{"compound": "CsCl-type iron rhodium", "method": "r²SCAN, at 300 K with vibrations", "vibrationally corrected r²SCAN volume at 300 K [Å³ per atom]": 13.52, "measured": "volume = 13.41 Å³/atom (diffraction)"}
{"compound": "Au3Ag2", "space_group": "P4/m, No. 83", "method": "r²SCAN, at 300 K with vibrations", "vibrationally corrected r²SCAN volume at 300 K [Å³ per atom]": 17.68}
{"compound": "Co3Mo4Si5", "space_group": "Amm2, No. 38", "method": "r²SCAN, at 300 K with vibrations", "vibrationally corrected r²SCAN volume at 300 K [Å³ per atom]": 12.28}